First-principles data

formula  space group  case  theory  remark  result  experimental value
(NH₄)₂NaVF₆  C2/m  -  r²SCAN + SOC  -  spin magnetization 0.16 T  -
Bi₂Fe₄O₉  Pbam  -  rVV10  -  cell volume per atom 13.8 Å³/atom  volume = 13.43 Å³/atom (diffraction)
CdC2O2N2H6I2  P-1  electrons  r²SCAN + SOC  -  highest power factor normalised by the relaxation time at 300 K 10 ×10¹⁰ W/(m K² s); highest power factor normalised by the relaxation time at 600 K 23 ×10¹⁰ W/(m K² s); highest power factor normalised by the relaxation time at 900 K 32 ×10¹⁰ W/(m K² s)  -
TaNbS4  Pm  -  r²SCAN+rVV10 shifted to the HSE06 gap  -  theoretical energy difference ΔE (absorption onset minus band gap) 0.11 eV; lowest photon energy with direct absorption coefficient α_dir ≥ 10 μm⁻¹ 0.68 eV; absorption coefficient at 589 nm from direct transitions 11 per μm; ideal solar cell efficiency for a 0.5 μm thick absorber with direct absorption only 14.5 %  -
Pd₄CdGa  P1  -  PET-OMat-S (machine-learned potential)  -  cell volume per atom 16.1 Å³/atom  -
Dy₂Co₁₂P₇  P6̄  -  r²SCAN  -  per-atom electron population of the occupied Dy(5d) states 2.6; occupied Dy 5d band centre relative to E_F -3.72 eV; per-atom electron population of the occupied Co(3d) states 7.9; occupied Co 3d band centre relative to E_F -2.40 eV; per-atom electron population of the occupied P(3p) states 3.7; occupied P 3p band centre relative to E_F -5.51 eV  -
Li₄CrF₇  F4̄3m  -  r²SCAN+U  -  ΔH_f -3.12 eV atom⁻¹  -
Sr₂Ni(BO₃)₂  C2/m  -  r²SCAN+U  -  Pugh's ratio B/G 2.16; longitudinal elastic wave velocity (v_l) 6.26 km s⁻¹; shear wave velocity 3.35 km s⁻¹; average speed of sound 3.74 km s⁻¹; Debye temperature 497 K; κ_ph,min 1.4 W/(m K)  -
Ti₃CoIr₂  Cmmm  -  r²SCAN  -  plasma energy ħω_p 3.05 eV; root mean square (RMS) electron velocity on the Fermi surface 3.46 ×10⁵ m/s; resistivity–mean free path product (ρλ) 19.9 ×10⁻¹⁶ Ω m²; minimum plasma energy ħω_p 2.74 eV; ω_p,max 3.59 eV; best-axis ρλ 14.9 ×10⁻¹⁶ Ω m²  -
La4B2N5  C2/m  -  r²SCAN  -  electric field gradient V_zz at B 2.17 ×10²¹ V/m²; B-site field-gradient asymmetry parameter 0.08; absolute value of the nuclear quadrupole coupling constant of boron 2.13 MHz; highest nuclear quadrupole resonance frequency of boron 1.07 MHz  -
LaAu₈Zn₄  I4/mmm  -  r²SCAN  -  reflectance at a wavelength of 450 nm 62 %; reflectance at a wavelength of 550 nm 72 %; reflectance at a wavelength of 633 nm 77 %; reflectance at a wavelength of 650 nm 77 %  -
Ca₃Ag₂Sn₂As₄  P3̄m1  under biaxial strain of +0.5% in the (0001) plane  rev-vdW-DF2  -  cell volume per atom 25.3 Å³/atom  -
Ti₂Mn₃Ge  P6₃/mmc  -  r²SCAN  -  Ti-3d N(E_F) per eV per Ti atom 0.69; Mn-3d N(E_F) per eV per Mn atom 0.49; Ge-4s N(E_F) per eV per Ge atom 0.019; Ge-4p N(E_F) per eV per Ge atom 0.11  -
B2PAs  I-42d  -0.8% uniaxial strain along [001]  HSE06  -  theoretical lowest direct bandgap 1.927 eV; hole conductivity effective mass (directional harmonic mean) 0.268 m₀; strain-induced change in total energy 0.778 meV atom⁻¹; uniaxial tensile stress (negative in compression) -2.416 GPa  -
Cu5PdCl12  P-1  -  HSE06  -  magnitude of the largest Cu magnetic moment within atomic spheres 0.65 Bohr magnetons; magnitude of the largest Cl magnetic moment within atomic spheres 0.15 Bohr magnetons  -
LiGaRh4O8  F-43m  -  r²SCAN  -  stiffness matrix element C11 256 GPa; stiffness matrix element C12 134 GPa; stiffness matrix element C44 64.1 GPa  -
KOH (caustic potash)  P2₁/c  -  PBE  -  ΔH_f -1.33 eV atom⁻¹  KOH (monoclinic, P21/m): formation enthalpy = -424.7 kJ/mol, or -1.467 eV/atom (298.15 K)
ZrS₃ (zirconium trisulphide)  Cmcm  N_S, 8g site at (0.2, 0.91, 0.25)  r²SCAN+rVV10 with HSE06 band edges  -  zero-phonon line for hole capture in charge state -1 1.09 eV; relaxation energy for hole capture in charge state -1 0.40 eV; ⟨ħω⟩ (h⁺ capture, initial q = -1) 37 meV; Huang–Rhys factor (lower bound) for hole capture in the -1 charge state 10.9; classical NMP hole-capture barrier (initial charge state -1) 0.29 eV; E_em (radiative h⁺ capture, initial charge -1) 0.69 eV  -
P-4m2 Ga2AsP(001) [zincblende (100)] on I4/mcm SrS2(112)  -  -  r²SCAN+rVV10 with HSE06 band edges  -  valence-band edge of Ga₂AsP above that of SrS₂ 0.44 eV; conduction-band edge of Ga₂AsP above that of SrS₂ -0.17 eV  -
CsCl-type RhZn  -  -  r²SCAN  -  EPC constant λ 0.21; percentage of the electron-phonon coupling constant λ from the three lowest branches 85 %; superconducting critical temperature T_c 0.00 K; T_c (anisotropic) 0.00 K; electronic specific heat coefficient γ including electron-phonon enhancement 2.5 mJ/(K² mol of formula units); density of states at the Fermi level for both spins 0.45 per eV per atom  -
W₃TiC₄  Cmm2  -  HSE06  -  N(E) within ~0.2 eV of E_F 0.476 states/eV per atom  -
CoPd₅Te₄  C2  double counting: fixed, bands: pbesol, kelvin: 600  PBEsol+DMFT at 600 K with a fixed double counting  -  percentage of magnetic-ion-derived states at the poorer edge of the DMFT gap E_g, reported as 0 if E_g is zero or set by a wide band 0.00 %  -
BaCo₆As₂  P4/mmm  under biaxial strain of +2.4% in the (001) plane  PBEsol+DMFT  -  largest local d moment surviving at long times in the paramagnet 1.192 Bohr magnetons; largest instantaneous d-shell moment m_inst 1.700 Bohr magnetons; mass enhancement factor 2.639  -
Sr₂Pd₃Au₄  Fmmm  -  r²SCAN  -  L* (CIELAB colour) 81; a* -1; b* coordinate in CIELAB colour space 4; chroma in the CIE L*a*b* colour space 5  -
I4/mcm CuAl2(211) on Pnma SrIn2O4(100)  -  -  r²SCAN+rVV10  this method failed a lab check: work of separation  work of separation 2.45 J/m²  -
Sr5Si2N6  C2/c  (11-1) surface  r²SCAN  -  surface IP 2.06 eV  -
MgSn2ZnO4  Imm2  -  vdW-DF-cx  -  cell volume per atom 16.9 Å³/atom  -
PrSF  P4/nmm  O_F, with 12.5% oxygen  r²SCAN+SOC  -  theoretical largest spacing between adjacent energy levels near the Fermi level 0.640 eV; theoretical electronic gap between occupied and empty levels 0.000 eV  undoped PrSF (tetragonal, PbFCl type, P4/nmm): optical gap = 2.6 eV (diffuse reflectance)
SrCoTeO₆  C2  -  r²SCAN + SOC  -  Co orbital magnetic moment (spin quantization axis along [1 0 −0.70]) 0.007 Bohr magnetons; μ_orb of Co (spins ∥ b) 0.038 Bohr magnetons  -
Ba2BiIrO6  R-3  (10-11) surface  r²SCAN  -  surface IP 2.97 eV  -
Ba2Si3O8  P21/c  at 600 K  r²SCAN  -  median mean free path Λ of thermal energy carriers 2.2 nm; median phonon group velocity (heat-carrying modes) 2.3 km s⁻¹; median τ of heat-carrying phonons 1.4 ps  -
Hf₂NiPdCu₂In₂  P4̄m2  -  r²SCAN  -  λ at the reflectance dip 450 nm; dip reflectivity R_dip 37 %  -